Computed values

At the r2SCAN level, Ti2TcO6 (C2/m, no. 12) shows an E_f of -2.71 eV per atom.
According to r2SCAN+rVV10, Rb2SnBr5Cl (I4mm, no. 107) has an energy above the convex hull of 3 meV per atom, a cohesive energy (E_coh) of 3.01 eV per atom, a density ρ of 4.15 g/cm3 and a formation energy with SOC of -1.465 eV per atom.
At the HSE06 level, NaSmCoWO6 (P21, no. 4) (remark: 4f moments left out) shows a highest Co on-site moment magnitude within atom-centered spheres of 2.62 μ_B.
At the r2SCAN level, BGO (bismuth germanate) shows a Ge 4p PDOS per atom integrated over occupied states of 1.0, an occupied Ge 4p band centre relative to the VBM of -3.98 eV, an O 2p PDOS per atom integrated over occupied states of 5.0 and an occupied O 2p band centre relative to the VBM of -2.41 eV.
According to r2SCAN, CaUSbO2 (I4mm, no. 107) has a mean Bader effective charge QB of Ca of 1.53 e, a mean Bader effective charge QB of U of 2.30 e, a mean Bader effective charge QB of Sb of -1.22 e and a mean Bader effective charge QB of O of -1.31 e.
According to r2SCAN, TlCu2InCl6 (R-3, no. 148) has a lowest zone-centre optic mode frequency (negative when imaginary) of 34.11 cm⁻¹.
According to r2SCAN, Fr2NaCdF6 (Fm-3m, no. 225) has an E_f of -2.52 eV per atom.
Measurements on MnB4 (P21/c) find a bulk modulus of 254 GPa (monoclinic, Peierls-distorted, synchrotron powder X-ray diffraction in diamond anvil cell). At the r2SCAN, Reuss's bound at 300 K level, manganese tetraboride (MnB4) (P21/c, no. 14) shows an incompressibility of 260 GPa.